DFT results

With DFT (r2SCAN), we obtain for NbPdSi in Pnma, No. 62 a volume of 15.1 Å³/atom.
Calculations on Ga₆(BO₃)₅F₃ in P6₃/m, No. 176 with DFT (r2SCAN) yield a volume of 9.7 Å³/atom.
With hybrid DFT (HSE06), we obtain for Ti₂GeO₆ in P4₂/mnm, No. 136 a volume of 10.0 Å³/atom.
With r²SCAN+rVV10, we obtain for monoclinic potassium hexabromostannate a volume of 32.0 Å³/atom.
With DFT (r2SCAN), we obtain for BaNi₂Al in Cmmm, No. 65 a volume of 21.9 Å³/atom.
With r²SCAN+rVV10, we obtain for CaY₁₄HfON₁₅ in P4mm, No. 99 a volume of 14.3 Å³/atom.
Calculations on BaCuO6I in P-31c with SevenNet-l3i5 (machine-learned potential) yield a volume of 15.4 Å³/atom.
Calculations on AlSiCN in P3m1, No. 156 with DFT (r2SCAN) yield a volume of 10.4 Å³/atom.
Calculations on ordered LaLuTeSe₀.₅S₀.₅ in P2/m, No. 10 with HSEsol yield a volume of 26.6 Å³/atom.
With DFT (r2SCAN), we obtain for CuHf3N4 in Pm-3m a volume of 11.2 Å³/atom.
Calculations on La₃Ru₈B₆ in Fmmm, No. 69 with DFT (r2SCAN) yield a volume of 14.0 Å³/atom.
With DFT (r2SCAN), we obtain for PbSnSSe in R3m, No. 160 (uniaxial strain ε = -0.8% along [11̄00]) a volume of 27.1 Å³/atom.
Calculations on Ce₂Mn₂C₃ in C2/m, No. 12 with DFT (r2SCAN) yield a volume of 13.8 Å³/atom.
With hybrid DFT (HSE06), we obtain for Mg₃PN₃ in P6₃/mmc, No. 194 a volume of 12.9 Å³/atom.
Calculations on Hf₃FePd₁₂ in P4/mmm, No. 123 with DFT (r2SCAN) yield a volume of 15.4 Å³/atom.
Calculations on In₃NpBr₆ in P2₁/c, No. 14 with r²SCAN+U yield a volume of 37.0 Å³/atom.
With optB88-vdW+U, we obtain for zinc indium selenide (ZnIn₂Se₄) in P4̄2m, No. 111 a volume of 27.6 Å³/atom. Experiment gives ZnIn2Se4 (I-4) a volume of 26.60 Å³/atom (diffraction).
Calculations on K₃Zn₂F₈ in R3̄m, No. 166 with DFT (r2SCAN) yield a volume of 16.1 Å³/atom.
Calculations on Cd₅Mg₂Te₇ in R3m, No. 160 with MACE-MPA-0 (machine-learned potential) yield a volume of 36.2 Å³/atom.
Calculations on double perovskite Ba₂MgOsO₆ with DFT (r2SCAN) yield a volume of 13.2 Å³/atom.
With DFT (r2SCAN), we obtain for Gd₆NiTe₂ in P6̄2m, No. 189 a volume of 27.5 Å³/atom.
Calculations on FeSiO3 in Pbca with r²SCAN+D3 (remark: D3 may have made this false) yield a volume of 10.9 Å³/atom. In the lab, it shows a volume of 10.94 Å³/atom (297 K, diffraction).
With DFT (r2SCAN), we obtain for Na₂MgHfSe₄ in P2/m, No. 10 a volume of 22.9 Å³/atom.
Calculations on CdGe2Br6 in C2/m with r²SCAN+rVV10 yield a volume of 29.0 Å³/atom.
With DFT (r2SCAN), we obtain for LiGaAlSbO6 in Pna21 a volume of 10.2 Å³/atom.
With DFT (r2SCAN), we obtain for magnesium gallium selenide (MgGa₂Se₄) in P4̄2m, No. 111 a volume of 25.4 Å³/atom.
Calculations on MoW6 in C2/m with DFT (r2SCAN) yield a volume of 15.9 Å³/atom.
With DFT (r2SCAN), we obtain for Pd₆PtGa in P4/mmm, No. 123 a volume of 14.8 Å³/atom.
Calculations on RbCoBiCl₆ in P312, No. 149 (ISPIN = 1) with DFT (r2SCAN) yield a volume of 30.6 Å³/atom.
Calculations on Tb4Zn3Al in Im-3m with DFT (r2SCAN) yield a volume of 22.9 Å³/atom.
Calculations on NiPd₂Sn₄ in Cm, No. 8 ((010) in-plane biaxial strain of -1.5%) with DFT (PBEsol) yield a volume of 19.1 Å³/atom.
Calculations on MoCrFe in Imma, No. 74 with DFT (r2SCAN) yield a volume of 12.7 Å³/atom.